Within r2SCAN with spin–orbit coupling, holes in GaSiTe [R-3m, #166] (remark: The undoped crystal's own electrons and holes change the coefficient by 10 μV/K or more up to 10¹⁸ per cm³ at 900 K, and the second set's often at heavier doping and lower temperature too. Those values hang on the gap, and on giving electrons and holes the same relaxation time. r2SCAN usually makes a gap too narrow. HSE06 gives these bands a gap of 1.08 eV) is found to have a thermopower S with 1e+18 carriers/cm³ at 600 K of 453 μV K⁻¹, a thermopower S with 1e+19 carriers/cm³ at 600 K of 262 μV K⁻¹ and a thermopower S with 1e+20 carriers/cm³ at 600 K of 104 μV K⁻¹.

MgZnSn2Sb4 [I-4, #82] (1/1 superlattice) was studied in SevenNet-0 (machine-learned potential), where its mean atomic volume equals 34.3 Å^3/atom.

Within r2SCAN+rVV10, lanthanum silver oxysulfide (LaAgOS) [P4/nmm, #129] is found to have a ΔH_f of -2.25 eV per atom.

Cs2AtBr7 [I4/mmm, #139] was studied in r2SCAN shifted to the HSE06 gap with spin–orbit coupling, where its refractive index n (λ → ∞) equals 2.38, its electronic dielectric constant equals 5.67, its real part of the complex refractive index at 589 nm equals 3.57, its birefringence in the long-wavelength limit equals 0.233, its birefringence at a wavelength of 589 nm equals 0.594 and its energy at which direct absorption first reaches 1 per micrometre equals 2.06 eV.

Within r2SCAN meta-GGA, MgZrN2 [I41/amd] is found to have an in-plane (ab) hole effective mass of 0.52 m_0 and an effective hole mass along the crystallographic c axis of 0.92 m_0.

Within optB86b-vdW, CaPt2BP [I4mm, #107] is found to have a mean atomic volume of 14.9 Å^3/atom.

Experiment gives PtS2 (P-3m1) a band gap of 0.95 eV. Within DD-r2SCANH, 1T-PtS2 [P-3m1] is found to have a calculated band gap of 1.04 eV.

Within r2SCAN with the coupling to phonons, Nb2BC [Cmcm, #63] (spin-orbit: if heavy) is found to have a r2SCAN electronic specific heat coefficient γ, including any spin-orbit correction of 4.89 mJ/(mol K²).

Within r2SCAN with HSE06 band edges, the Gd3Si5/Si (110) metal-semiconductor junction, with Ge segregation (remark: this method failed its lab check; 4f levels left out) is found to have a Schottky barrier Φ_n of 0.42 eV and a Schottky barrier Φ_p of 0.70 eV.

Within r2SCAN meta-GGA, Y3Ni4Ge4 [Immm, #71] is found to have a ΔH_f of -0.77 eV per atom.

Mg on the Y site in SrYF5 [C2/c, #15] was studied in r2SCAN with HSE06 band edges (remark: further charges may be stable), where its emission linewidth at 300 K for electron capture by the 0 charge state equals 1.00 eV.

Ag3Mg2PtO6 [C2/m, #12] was studied in r2SCAN meta-GGA, where its 46 component of the elastic stiffness tensor in Voigt notation equals -0.4 GPa.

Within r2SCAN meta-GGA, ReRu3 [P63/mmc, #194] is found to have a ΔH_f of -0.09 eV per atom.

Ba2Fe2Si2C [C2/m, #12] was studied in r2SCAN meta-GGA, where its shortest Fe–C bond length equals 1.79 Å, its shortest Fe–Si bond length equals 2.32 Å and its shortest Ba–C bond length equals 2.96 Å.

Within r2SCAN meta-GGA, GdCoB4 [Pbam, #55] is found to have a ΔH_f of -0.55 eV per atom.

TiFe22B6 [Fm-3m, #225] was studied in r2SCAN meta-GGA, where its V_zz(Ti) equals 0.00 ×10²¹ V/m², its V_zz(B) equals 0.37 ×10²¹ V/m², its asymmetry parameter η of the B EFG tensor equals 0.00, its B NQCC (absolute value) equals 0.363 MHz and its highest ν_NQR(B) equals 0.182 MHz.

a P213 RhSi (100)/P21/c HfO2 (11-1) stack was studied in r2SCAN+rVV10 (remark: this method failed a lab check: work of separation), where its ideal work of separation equals 1.17 J m-2.

Within DFT (PBEsol), SrPdO3 [P63mc, #186] is found to have a lowest ω_opt(Γ) (< 0 if imaginary) of -119.5 1/cm, an average high-frequency dielectric constant of 5.672 and a zero-frequency electronic refractive index (directional average) of 2.382.

In experiments on FePt (P4/mmm), the net moment is 1.7 μB/atom. L10 iron platinum [P4/mmm, #123] was studied in LAK, where its magnetic moment equals 1.82 μB/atom.

Ca3Ga3SbSi2O14 [P321, #150] was studied in r2SCAN meta-GGA, where its Raman shift of the strongest line equals 580 1/cm, its percentage share of the strongest Raman line in the spectrum's area equals 33, its scattering efficiency of the strongest Raman-active phonon equals 58 ×10⁻⁹ per cm per sr, its Raman efficiency summed over all modes equals 180 ×10⁻⁹ per cm per sr and its orientationally averaged clamped-ion permittivity equals 3.14.

Electrons in Ba3ZnPtO6 [R-3c] was studied in r2SCAN with spin–orbit coupling (remark: The electrons are so heavy that they may hop rather than move in bands, which the calculation assumes), where its thermopower S with 1e+18 carriers/cm³ at 900 K equals -859 μV K⁻¹, its thermopower S with 1e+19 carriers/cm³ at 900 K equals -661 μV K⁻¹, its thermopower S with 1e+20 carriers/cm³ at 900 K equals -463 μV K⁻¹ and its thermopower S with 1e+21 carriers/cm³ at 900 K equals -263 μV K⁻¹.

Within r2SCAN meta-GGA, FeIr3Ni2 [Cmmm, #65] is found to have a B_0 of 271 GPa.

Sr2Pt4In3Sb [P-4m2] was studied in r2SCAN meta-GGA, where its real dielectric function ε_1(633 nm) equals -12 and its ε_2 at 633 nm equals 13.

Within r2SCAN+U, K2NiRh2O6 [C2/m, #12] is found to have a Ni NQCC (absolute value) of 8.25 MHz, a highest ν_NQR(Ni) of 4.13 MHz, a V_zz(Rh) of -12.9 ×10²¹ V/m² and an asymmetry parameter η of the Rh EFG tensor of 0.20.

AgMgPdF6 [C2/c] was studied in r2SCAN shifted to the HSE06 gap, where its RI at 589 nm (along b) equals 1.70, its principal refractive index at 589 nm (28° from a) equals 1.98 and its refractive index at 589 nm at 29° to the c axis equals 2.29.

Free carriers (electrons) in silver zinc phosphate (AgZnPO4) [P21/c, #14] was studied in r2SCAN with spin–orbit coupling, where its thermopower S with 1e+18 carriers/cm³ at 300 K equals -399 μV K⁻¹, its thermopower S with 1e+19 carriers/cm³ at 300 K equals -209 μV K⁻¹ and its thermopower S with 1e+20 carriers/cm³ at 300 K equals -66 μV K⁻¹.

CaMg2BiP [P3m1, #156] was studied in r2SCAN and r2SCAN+rVV10, where its largest electro-optic tensor element r_ij equals 2.79 pm/V, its largest product of the cubed refractive index and the Pockels coefficient equals 76.1 pm/V and its largest electro-optic n³r normalised to the permittivity along the field equals 4.52 pm/V.

RbIrS2 [R-3m] was studied in optB88-vdW (remark: without LO-TO splitting), where its highest-frequency Γ mode without LO–TO splitting equals 337 1/cm.

InGa2PSb2 [P3m1, #156] (under an applied pressure of 6 GPa) was studied in r2SCAN meta-GGA, where its volume strain ε_V equals -8.675 %.

Within r2SCAN with spin–orbit coupling, holes in Na2AuBi [Cmcm, #63] (remark: The undoped crystal's own electrons and holes change the coefficient by 10 μV/K or more up to 10¹⁸ per cm³ at 300 K, up to 10¹⁹ at 600 K and up to 10²⁰ at 900 K, and the second set's often at heavier doping and lower temperature too. Those values hang on the gap, and on giving electrons and holes the same relaxation time. r2SCAN usually makes a gap too narrow. HSE06 gives these bands a gap of 0.39 eV) is found to have a thermopower S with 1e+18 carriers/cm³ at 900 K of 7 μV K⁻¹, a thermopower S with 1e+19 carriers/cm³ at 900 K of 71 μV K⁻¹, a thermopower S with 1e+20 carriers/cm³ at 900 K of 219 μV K⁻¹ and a thermopower S with 1e+21 carriers/cm³ at 900 K of 95 μV K⁻¹.

FePtNi [Amm2, #38] was studied in r2SCAN meta-GGA, where its density of states within about 0.2 eV of the Fermi energy equals 0.656 states/eV per atom, its spin polarisation of the electronic states near the Fermi level equals -53.93 % and its maximum atom-resolved spin moment equals 3.170 Bohr magnetons.

Na3AcBi2Se6 [C2/m, #12] was studied in r2SCAN+rVV10, where its E_above_hull equals 1 meV/atom, its cohesive energy (E_coh) equals 3.62 eV per atom, its ρ_calc equals 5.96 g/cm^3 and its heat of formation with spin-orbit effects included equals -1.185 eV per atom.